Calculations on MoFeB in Pnma with r²SCAN yield an incompressibility of 265 GPa.
Calculations on FrKGaAgCl6 in F-43m (on the lattice of FrKScAgCl6) with TM yield a computed minimum vertical band gap of 1.204 eV.
Calculations on interstitial Cr diffusion in cuprite cuprous oxide in Pn-3m (+1 charge state, unpaired electrons: 5) with r²SCAN (remark: The search reached its limit of time before it had tried every likely hop, so a lower path is likelier than usual; In HSE06, in the smaller cell, the end of a hop relaxed to below the form that HSE06's barrier counts from, so that barrier may be too low by about 0.2 eV) yield a migration energy (E_m) for three-dimensional transport of 1.14 eV.
With r²SCAN+rVV10 shifted to the HSE06 gap, we obtain for Cs2WSe4 in Pnma a static refractive index n(0) of 2.32, a high-frequency dielectric constant of 5.40, a n at 589 nm of 2.67, a long-wavelength birefringence of 0.028, an optical birefringence at 589 nm of 0.082 and an optical absorption edge at 1 μm⁻¹ (direct transitions only) of 2.39 eV.
Calculations on Heusler ScAu2Al with r²SCAN yield a ħω_p of 6.3 eV, a root-mean-square Fermi velocity of 0.75 ×10⁶ m/s, a N(E_F) for both spins of 0.47 per eV per atom, a λ_e-ph of 1.37, a transport EPC parameter of 1.43 and an energy below which phonons contribute 50% of the transport coupling constant λ_tr of 3.7 meV. Experimentally, ScAu2Al (Fm-3m) has an electron–phonon coupling constant of 0.77 (by McMillan's formula, inverted McMillan formula from Tc and the Debye temperature).
Calculations on KBaSeBr in P4/mmm with r²SCAN+rVV10 yield an electron mass m* in the basal (ab) plane of 0.34 m₀ and an effective mass of electrons along the crystallographic c axis of 2.6 m₀.
With TDDFT on the F centre (PBE0, in an embedded cluster), we obtain for SrMgO2 in Pnma a mean F-center absorption energy (TDDFT) of 4.05 eV, a TDDFT transition energy of the lowest F-center sub-band of 3.75 eV and a F-centre absorption band splitting by time-dependent density functional theory of 0.76 eV.
With r²SCAN, we obtain for B19 TiAu martensite (T = 300 K) a frequency below which phonons contribute 50% of κ_L of 54 cm-1 and a frequency below which phonons contribute 90% of κ_L of 170 cm-1.
With PET-OMat-S (machine-learned potential), we obtain for ordered MgS0.6Se0.4 in I-4m2 a Hill-averaged shear modulus G_H of 17.24 GPa, a Hill-averaged Young's modulus of 46.39 GPa, an elastic stiffness c11 of 78.54 GPa, an elastic stiffness c12 of 28.38 GPa, an elastic stiffness c13 of 43.32 GPa and an elastic stiffness c33 of 62.66 GPa.
With r²SCAN+rVV10, we obtain for ordered BiTeBr0.5Cl0.5 in P3m1 a hole effective mass in the ab plane of 1.1 m₀ and an effective mass of holes in the c direction of 0.65 m₀.
With r²SCAN+U, we obtain for double perovskite Ca2CoWO6 a one-dimensional rms displacement of Ca atoms at 0 K of 0.048 angstrom, a one-dimensional rms displacement of Co atoms at 0 K of 0.040 angstrom, a one-dimensional rms displacement of W atoms at 0 K of 0.027 angstrom and a one-dimensional rms displacement of O atoms at 0 K of 0.056 angstrom.
With r²SCAN, we obtain for HfMnAl5 in P4/mmm an unscreened Drude plasma energy of 2.66 eV, a minimum Drude plasma frequency over polarization directions of 2.32 eV, a lowest bulk plasmon energy of 17.02 eV, a −ε_1/ε_2 at 633 nm of 0.09, an α_s (opaque sample) of 41 % and a visible transmittance T_vis at a film thickness of 10 nm of 22 %.
With r²SCAN+D3(BJ), we obtain for ordered ZrS0.2Se1.8 in P3m1 a ΔH_f of -1.61 eV atom⁻¹.
Calculations on BaY4Al5 in P4/mmm with r²SCAN yield a worst-axis ρ_0λ of 86.5 ×10⁻¹⁶ Ω m².
With r²SCAN+rVV10, we obtain for the PrHg(110) (Pm-3m)/Y2SiO5(20-1) (C2/c) interface (remark: this method failed a lab check: work of separation) a work per unit area to separate the interface into two free surfaces of 1.57 J m⁻².
With HSE, we obtain for ordered ScAs0.5Sb0.5 (110) in P4/mmm (film thickness 11.2 Å) a surface IP of 4.56 eV.